When α-Si3N4 in P31c is calculated with r2SCAN, the thermal expansion at 300 K (a) is 1.2 ppm/K, the thermal expansion at 300 K (b) is 1.2 ppm/K and the thermal expansion at 300 K (c) is 1.2 ppm/K. In experiments on it, the linear thermal expansion coefficient is 2.82 10⁻⁶/K (in the basal plane, 293 to 1273 K, high-temperature X-ray powder diffraction) and the linear thermal expansion coefficient is 3.14 10⁻⁶/K (α, along c, 273 to 773 K).